Computed values

a Pourbaix diagram (r2SCAN+U, with tabulated energies of ions and oxides) run on alpha-MnMoO4, pH: 7 finished: driving force to decompose in water at pH 7 and 0.8 V = 0.09 eV per atom, share of its atoms other than O and H that dissolve or leave as gas at pH 7 and 0.8 V = 100 %, volume of the solids with oxygen that it turns into at pH 7 and 0.8 V, over its own = 0.0